Values from experiment

When VCu3Se4 (P-43m, Z = 1, 295 K, combined Rietveld refinement of X-ray and neutron powder diffraction) is measured, the cell volume V is 172.9 Å³, or 21.61 Å³ per atom.

When GeS2 (P21/c, 48 atoms per cell, diffraction) is measured, the cell volume V is 1237 Å³, or 25.78 Å³ per atom.

Researchers measured AlN (P63mc, 4 atoms per cell, bulk) and found that its cell volume V is 41.71 Å³, or 10.43 Å³ per atom.

When InAs (cubic, F-43m, 8 atoms per cell) is measured, the cell volume V is 222.5 Å³, or 27.82 Å³ per atom.

When DyInAg2 (Fm-3m, 16 atoms per cell, diffraction) is measured, the cell volume V is 329.9 Å³, or 20.62 Å³ per atom.

Researchers measured InBr3 (C2/m, Z = 4, diffraction) and found that its cell volume V is 485.2 Å³, or 30.33 Å³ per atom.

Researchers measured Li2AlB5H38N6 (P-3c1, Z = 2, 298 K, diffraction) and found that its cell volume V is 840.9 Å³, or 8.09 Å³ per atom.

Researchers measured ZrV2 (MgCu2 type, Fd-3m, Z = 8) and found that its cell volume V is 407.9 Å³, or 16.99 Å³ per atom.

When C7H9ClNO (P-1, 38 atoms per cell, 104 K, diffraction) is measured, the cell volume V is 369.2 Å³, or 9.72 Å³ per atom.

When Ca2B8H2O15 (P-1, Z = 2, diffraction) is measured, the cell volume V is 528.8 Å³, or 9.79 Å³ per atom.

Researchers measured SiC (3C, F-43m, 8 atoms per cell, 298 K) and found that its cell volume V is 82.88 Å³, or 10.36 Å³ per atom.

Researchers measured NaCuAsO4 (P21/c, Z = 8, 293 K, diffraction) and found that its cell volume V is 675.4 Å³, or 12.06 Å³ per atom.

Researchers measured BaCuSi4O10 (Han blue, tetragonal, P4/ncc, 64 atoms per cell, from ancient faience bead) and found that its cell volume V is 891.6 Å³, or 13.93 Å³ per atom.

When ThAs (rock-salt, Fm-3m, 8 atoms per cell) is measured, the cell volume V is 212.8 Å³, or 26.60 Å³ per atom.

Researchers measured GdCd (Pm-3m, 2 atoms per cell, powder, X-ray diffraction) and found that its cell volume V is 52.73 Å³, or 26.37 Å³ per atom.

When Tm8CoIn3 (P63mc, 24 atoms per cell, X-ray powder diffraction) is measured, the cell volume V is 615.2 Å³, or 25.63 Å³ per atom.